Simulation summary

[r2SCAN+rVV10] CsBeH3 [Pnma, No. 62]: mean atomic volume = 16.6 Å^3/atom
[HSE] CsK2Au3Bi2 [P63/mmc, No. 194]: calculated direct gap E_g^dir = 1.01 eV
[r²SCAN] Ti3RhB4 [Pmmm, No. 47]: density ρ = 5.98 g/cm3, signed distance to the hull of all other phases (positive above) = 12 meV per atom, cohesive energy of the solid = 6.56 eV/atom, Fermi-level density of states = 0.35 per eV per atom
[GGA-PBE] Ce2Fe9Al8 [R-3m, No. 166]: total magnetic moment per atom = 0.83 Bohr magnetons per atom
[r2SCAN+U] AgCrF3 [C2/c, No. 15]: total magnetic moment per atom = 0.00 Bohr magnetons per atom
[a learned potential, quasi-harmonic to first order, on a structure that the potential relaxed and DFT didn't] D022 titanium trialuminide: average linear thermal expansion coefficient at 300 K (machine-learning potential) = 11.5 ppm/°C, mean linear thermal expansion coefficient from 300 to 1000 K predicted by a machine-learning potential = 12.6 ppm/°C, Grüneisen parameter γ at 300 K (MLIP) = 1.59, α_V K_T (300 K, ML potential) = 3.67 MPa/K, lattice thermal expansion coefficient (1/a)(da/dT) at 300 K with an ML potential = 11.0 ppm/°C, α_b (300 K, MLIP) = 11.0 ppm/°C [observed: linear thermal expansion coefficient = 13.5 10⁻⁶/K, linear thermal expansion coefficient = 14 10⁻⁶/K]
[r2SCAN+U] KMnFeO4 [P21/m, No. 11]: density ρ = 3.77 g/cm3, signed distance to the hull of all other phases (positive above) = 7 meV per atom
[r2SCAN0] RbB2F7 [C2, No. 5]: calculated band gap = 11.75 eV
[self-consistent phonons (a learned potential corrected by PBEsol, on DFT's structure as the potential relaxed it when warm)] Rb2KCoF6 [Fm-3m, No. 225], temperature: 300: SCPH static-limit frequency of the lowest superlattice phonon at 300 K with a potential corrected to the PBEsol level = 32 cm⁻¹, lowest static phonon frequency among modes that double the unit cell at 300 K from SCPH using a potential corrected to PBEsol = 48 cm⁻¹, static frequency of the lowest zone-centre optic mode at 300 K from SCPH using a potential corrected to PBEsol = 47 cm⁻¹, SCPH anharmonicity parameter σ at 300 K with a PBEsol-corrected interatomic potential = 0.28, volume per atom at 300 K (SCPH, PBEsol-corrected ML potential) = 16.62 Å^3/atom, F_vib(300 K) from SCPH with a PBEsol-corrected MLIP = -10.3 meV per atom
[GW (G₀W₀@PBE)] zinc blende cadmium(II) sulfide, pressurized to 2 GPa: calculated band gap = 2.01 eV [observed: CdS (sphalerite, F-43m) at ambient pressure: band gap = 2.42 eV (298 K)]
[LDA] lead dibromide [Pnma, No. 62], 2D sheet, number of layers: 2: cleavage energy E_cl = 0.18 J m-2
[r²SCAN] thorium orthogermanate [F-43m, No. 216], spin-paired calculation: density ρ = 3.33 g/cm3, cohesive energy of the solid = 6.18 eV/atom [observed: ThGeO4 (scheelite (α), I41/a): density = 7.98 g/cm³ (directly measured density)]
[GGA-PBE] tetragonal lead titanium oxide [P4mm, No. 99], pressurized to 10 GPa: mean atomic volume = 12.0 Å^3/atom [observed: PbTiO3 (P4mm) at ambient pressure: volume = 12.68 Å³/atom (298 K, diffraction)]
[r2SCAN+rVV10] yttrium vanadate [I41/amd, No. 141]: total magnetic moment per atom = 0.00 Bohr magnetons per atom
[r2SCAN+rVV10] Ba2SrSb2 [Pnma, No. 62]: density ρ = 4.86 g/cm3, signed distance to the hull of all other phases (positive above) = 14 meV per atom, cohesive energy of the solid = 3.67 eV/atom
[r2SCAN+rVV10] GdSeBr [Pmmn, No. 59]: density ρ = 5.59 g/cm3, signed distance to the hull of all other phases (positive above) = 19 meV per atom, cohesive energy of the solid = 4.95 eV/atom
[r²SCAN] Na2AuSb [Cmcm, No. 63]: density ρ = 5.88 g/cm3, signed distance to the hull of all other phases (positive above) = -51 meV per atom
[r2SCAN+rVV10] LuCr2Ga [Fm-3m, No. 225]: maximum local magnetic moment = 3.68 μ_B, spontaneous magnetization = 0.00 T, min(E_non-FM) − E_FM = -666 meV per magnetic atom
[r2SCAN, of the electrons alone, at long wavelengths] Na2SrTa2O7 [I4/mmm]: n = 1.993, birefringence Δn = 0.119
[GGA-PBE] LaZrOs4 [P63mc, No. 186]: total magnetic moment per atom = 0.00 Bohr magnetons per atom
[SCAN] Mo2S3Se [Pm], sheet, 2 layers: calculated E_g^dir = 1.262 eV
[PET-OMAD-S (machine-learned potential)] metallic rhodium, pressurized to 5 GPa: shear modulus (VRH average) = 190.9 GPa, E_Hill = 475.5 GPa, second-order elastic constant C11 = 521.1 GPa, second-order elastic constant C12 = 206.0 GPa, second-order elastic constant C44 = 217.2 GPa, polycrystalline Poisson's ratio ν (Hill average) = 0.245 [observed: Rh (Fm-3m) at ambient pressure: shear modulus = 153 GPa, Young's modulus = 379 GPa (293 K, low reliability), C11 = 413 GPa (single crystal), C12 = 193.5 GPa (single crystal, 300 K), Poisson's ratio = 0.26 (polycrystal, 295 K); Rh (fcc, Fm-3m) at ambient pressure: C44 = 184 GPa (300 K)]
[r²SCAN] NbPtAu [I4mm, No. 107]: total magnetic moment per atom = 0.00 Bohr magnetons per atom
[SevenNet-0 (machine-learned potential)] beta-elemental tin [I41/amd, No. 141], biaxially strained by +3% in the (001) plane: strain energy per atom = 9.795 meV per atom, mean in-plane stress (negative in compression) = 1.710 GPa
[PBEsol with spin-orbit coupling] CaTbBiTe [P4/mmm, No. 123], temperature: 300, doping: 20: n-type conductivity mass at 300 K and a doping level of 10²⁰ cm⁻³ = 0.33 m_0, conductivity effective mass at a hole concentration of 10²⁰ cm⁻³ and 300 K = 0.37 m_0
[r2SCAN+rVV10] CuZnTlP4 [F222]: density ρ = 5.77 g/cm3, cohesive energy of the solid = 3.30 eV/atom, Fermi-level density of states = 0.136 per eV per atom
[HSE] barium metaniobate [Amm2, No. 38]: calculated direct gap E_g^dir = 3.97 eV [observed: BaNb2O6 (C2221): band gap = 3.84 eV (powder, diffuse reflectance)]
[r²SCAN] Ba4Fe3HfO12 [R3m]: density ρ = 6.59 g/cm3, signed distance to the hull of all other phases (positive above) = 21 meV per atom, cohesive energy of the solid = 5.72 eV/atom
[optB88-vdW] W4SeTe7 [Pm, No. 6], molybdenum-for-tungsten substitution (site 1 of 4), on 1 of 8 sublattice sites (remark: doubtful: it includes the strain energy of another functional's geometry): substitutional energy = -0.63 eV
[PBEsol, harmonic] Ba4Bi2O [I4mm], element: Ba: lowest ω_opt(Γ) (PBEsol, negative if imaginary) = 43 cm⁻¹, PBEsol wavenumber of the highest mode at q = 0 with no LO-TO correction = 229 cm⁻¹, PBEsol frequency of the softest cell-doubling mode (negative values denote imaginary modes) = 20 cm⁻¹, PBEsol frequency of the most unstable phonon mode (negative, or 0 if no mode is unstable) = 0 cm⁻¹, highest phonon frequency calculated with PBEsol = 322 cm⁻¹, average phonon frequency (PBEsol) = 95 cm⁻¹
[r²SCAN] Rb2Se2O5 [P1]: total magnetic moment per atom = 0.00 Bohr magnetons per atom
[rev-vdW-DF2] Bi3SbTe6 [Cm, No. 8], 2D sheet, number of layers: 2: cleavage energy E_cl = 0.35 J m-2